First-principles data

Crystal  Space group  Case  lab value  Method  Remark  Result
AsSb3Se6  P21/m  -  -  r²SCAN+rVV10  -  volume 27.9 A^3/atom
GaPZr4  P4/mcc  -  -  DFT-r2SCAN  -  unscreened plasma frequency 2.94 eV; root mean square (RMS) electron velocity on the Fermi surface 3.43 ×10⁵ m/s; product of resistivity and mean free path 22.0 ×10⁻¹⁶ Ω m²; minimum plasma energy ħω_p 2.66 eV; Drude plasma energy (maximum over directions) 3.44 eV; product of bulk resistivity and mean free path (ρ_0λ) along the optimal axis 19.0 ×10⁻¹⁶ Ω m²
Ag2Ba3Sn2  C2/m  (010) face, 9.9 Å thick  -  DFT-PBEsol  -  density of states within about 0.2 eV of the Fermi energy 0.629 states/eV per atom
cupric phosphate  P21/c  -  -  DFT-r2SCAN  -  total magnetic moment per atom 0.00 Bohr magnetons per atom
alpha-sodium metathioantimonite  -  -  -  DFT-r2SCAN  -  bulk modulus 26 GPa
Ag2CuIn2Ni  P3m1  -  -  DFT-PBEsol  -  volume 16.1 A^3/atom
F7In2K  Immm  -  F7In2K (P21/m): density 4.58 g/cm³ (single crystal, measured density)  DFT-r2SCAN  -  E_hull 0.0 meV atom⁻¹; energy of cohesion 4.08 eV per atom; density ρ 4.54 g/cm3
gadolinium zirconate  C2/m  -  Gd2Zr2O7 (Fd-3m): bulk modulus 156 GPa (powder)  DFT-r2SCAN  -  bulk modulus 104 GPa
Sc2Rh3Ga  P-3m1  neutral Rh vacancy (next to 3 Ga and 5 Sc), 36-atom cell  -  DFT-HSE06  -  density of states within about 0.4 eV of the Fermi energy 0.259 states/eV per atom
Zr2N2S  P63/mmc  (0001) surface, ending in half a plane of S over Zr, from the bulk band edges  -  DFT-r2SCAN  -  surface EA 5.43 eV
Al4CdSSb4  R3m  p-type conduction  -  HSE06 + SOC  -  thermoelectric power (TEP) at 300 K with doping of 1e+18 per cubic centimetre 364 uV/K; thermoelectric power (TEP) at 300 K with doping of 1e+19 per cubic centimetre 173 uV/K; thermoelectric power (TEP) at 300 K with doping of 1e+20 per cubic centimetre 40 uV/K
Zr2Ti  P-62m  -  -  DFT-r2SCAN  -  enthalpy of formation 0.06 eV per atom
Cr5V3  P4/mmm  -  -  DFT-r2SCAN  -  minimum optical phonon frequency ω_min at the Γ point (imaginary modes negative) 80.80 cm⁻¹
Ag4Zn5  I4/mmm  -  -  DFT-r2SCAN  -  ε_1 at 633 nm -19; imaginary part of the dielectric function at 633 nm 13
O6Sr2TaTi  P4/mmm  -  -  DFT-HSE06  -  size of the largest magnetic moment inside any titanium atomic sphere 0.44 μ_B
NiAs-type IrSb  -  compare: mixture  -  RPBE against the same mixture relaxed again  -  RPBE formation energy with respect to the mixture of competing phases 98 meV atom⁻¹
O6SiSrTe  P312  -  -  DFT-r2SCAN  -  electron mass m* in the basal (ab) plane 0.49 m_0; effective mass of electrons along the crystallographic c axis 0.88 m_0
CdMgS2  Pmc21  -  -  r²SCAN+rVV10  -  total magnetic moment per atom 0.00 Bohr magnetons per atom
Rb2S3Si  C2/m  (11-1) face  -  G0W0@r²SCAN, with the vacuum from r²SCAN  about 0.8 eV more on a face of like energy  depth of the G0W0 quasiparticle conduction band edge below the vacuum level 0.81 eV; surface ionisation potential of the most stable crystal face from one-shot GW 5.96 eV
BaF6KSc  P-31c  -  -  DFT-HSE06  -  theoretical E_gap 8.81 eV
Rb2S7Sb4  P21/c  -  volume 28.39 Å³/atom (diffraction)  r²SCAN+rVV10  -  volume 28.1 A^3/atom
GeIr5Mo4  C2/m  -  -  DFT-r2SCAN  -  volume 14.8 A^3/atom
Cl6TeTl2  Fm-3m  p-type conduction  -  r²SCAN + SOC  -  thermoelectric power (TEP) at 600 K with doping of 1e+18 per cubic centimetre 778 uV/K; thermoelectric power (TEP) at 600 K with doping of 1e+19 per cubic centimetre 579 uV/K; thermoelectric power (TEP) at 600 K with doping of 1e+20 per cubic centimetre 380 uV/K; thermoelectric power (TEP) at 600 K with doping of 1e+21 per cubic centimetre 176 uV/K
C6H6ONBr  P21  -  -  r²SCAN+rVV10  -  E_hull 318 meV atom⁻¹; energy of cohesion 4.76 eV per atom; density ρ 2.02 g/cm3